antifluorite Mg₂Ge in Fm3̄m
functional: r2SCAN0
single-crystal elastic constant C33: 130 GPa
single-crystal elastic constant C44: 51.0 GPa
single-crystal elastic constant C66: 51.0 GPa
measured: C44 46.5 GPa

tetragonal WSi₂
functional: optB88-vdW
single-crystal elastic constant C33: 502 GPa
single-crystal elastic constant C44: 187 GPa
single-crystal elastic constant C66: 189 GPa
measured: C33 552.3 GPa, C44 211.6 GPa, C66 217.5 GPa

PtTi₂S₂Se₄ in P3m1
functional: r2SCAN+rVV10
single-crystal elastic constant C33: 32.40 GPa
single-crystal elastic constant C44: 14.56 GPa
isotropic Poisson ratio (VRH): 0.227

orthorhombic NiSi in Pnma
functional: PBE+D3
single-crystal elastic constant C33: 242 GPa
single-crystal elastic constant C44: 119 GPa
single-crystal elastic constant C66: 142 GPa

Nb₂Ta₂CN₃ in P3̄m1
functional: DFT-PBEsol
single-crystal elastic constant C33: 491.8 GPa
single-crystal elastic constant C44: 171.4 GPa
isotropic Poisson ratio (VRH): 0.302

CoV₃Ta₂ in R3̄m
functional: DFT-PBEsol
single-crystal elastic constant C33: 379.7 GPa
single-crystal elastic constant C44: 88.54 GPa
isotropic Poisson ratio (VRH): 0.326
longitudinal sound velocity vl (polycrystalline): 5.522 km/s
polycrystalline shear wave velocity: 2.809 km/s
θD from the mean sound velocity: 388.6 K

Sn₂Al₃RhTi₃ in P6̄2m
functional: DFT-PBEsol
single-crystal elastic constant C33: 162.5 GPa
single-crystal elastic constant C44: 62.36 GPa
isotropic Poisson ratio (VRH): 0.346
longitudinal sound velocity vl (polycrystalline): 5.239 km/s
polycrystalline shear wave velocity: 2.545 km/s
θD from the mean sound velocity: 328.7 K

Eu in Im-3m
functional: vdW-DF3-opt2
single-crystal elastic constant C33: 21.0 GPa
single-crystal elastic constant C44: 19.6 GPa
single-crystal elastic constant C66: 19.6 GPa